DFT results

Q: What does PBEsol+DMFT give for an AgPdY2(110) slab (P4/mmm, no. 123) (9.9 Å film)?
A: The coefficient of the T-linear term in the electronic heat capacity is 8.856 mJ/(mol K²).

Task: estimate the PBEsol+DMFT result for Ni3Co4 (Cm, no. 8).
Answer: coefficient of the T-linear term in the electronic heat capacity 122.43 mJ/(mol K²)

Task: estimate the PBEsol+DMFT result for ZnNiFe2C (P4/mmm, no. 123).
Answer: coefficient of the T-linear term in the electronic heat capacity 60.70 mJ/(mol K²)

Task: estimate the PBEsol+DMFT result for Ni2SmP2 (Fmmm, no. 69).
Answer: coefficient of the T-linear term in the electronic heat capacity 4.495 mJ/(mol K²)

Q: What does PBEsol+DMFT give for NbP (P21/m, no. 11)?
A: The coefficient of the T-linear term in the electronic heat capacity is 2.620 mJ/(mol K²).
In experiments on NbP (I41md), the Sommerfeld coefficient is 0.15 mJ/(mol K²) (below 10 K, from the heat capacity, on a single crystal).

Task: estimate the PBEsol+DMFT result for ordered Ti2CGe0.5Sn0.5 (P-6m2, no. 187).
Answer: coefficient of the T-linear term in the electronic heat capacity 4.748 mJ/(mol K²)

Q: What does PBEsol+DMFT give for PdYAsP (P4/nmm, no. 129)?
A: The coefficient of the T-linear term in the electronic heat capacity is 7.304 mJ/(mol K²).

Task: estimate the PBEsol+DMFT result for CoRh5 (Cmmm, no. 65).
Answer: coefficient of the T-linear term in the electronic heat capacity 31.530 mJ/(mol K²)

Task: estimate the PBEsol+DMFT result for RhNi3 (P63/mmc).
Answer: coefficient of the T-linear term in the electronic heat capacity 45.48 mJ/(mol K²)

Task: estimate the PBEsol+DMFT result for Ti4Mo3 (Cm) (at 10 GPa).
Answer: coefficient of the T-linear term in the electronic heat capacity 23.121 mJ/(mol K²)

Task: estimate the PBEsol+DMFT result for Ni2Se3 (R-3m, no. 166).
Answer: coefficient of the T-linear term in the electronic heat capacity 8.355 mJ/(mol K²)

Task: estimate the PBEsol+DMFT result for a FeBaP(100) slab (P4/nmm, no. 129) (11.4 Å film).
Answer: coefficient of the T-linear term in the electronic heat capacity 12.567 mJ/(mol K²)

Task: estimate the PBEsol+DMFT result for PtPdLaGe2 (I-4m2, no. 119).
Answer: coefficient of the T-linear term in the electronic heat capacity 6.610 mJ/(mol K²)

Q: What does PBEsol+DMFT give for a Rh2CaSi2(100) slab (I4/mmm, no. 139) (4.0 Å film)?
A: The coefficient of the T-linear term in the electronic heat capacity is 4.585 mJ/(mol K²).

Q: What does PBEsol+DMFT give for CoIrLaCa (Amm2, no. 38)?
A: The coefficient of the T-linear term in the electronic heat capacity is 26.364 mJ/(mol K²).

Q: What does PBEsol+DMFT give for CoLiN (Pmn21, no. 31) (+4.5% biaxial strain in the (010) plane, other dimensions held)?
A: The coefficient of the T-linear term in the electronic heat capacity is 8.121 mJ/(mol K²).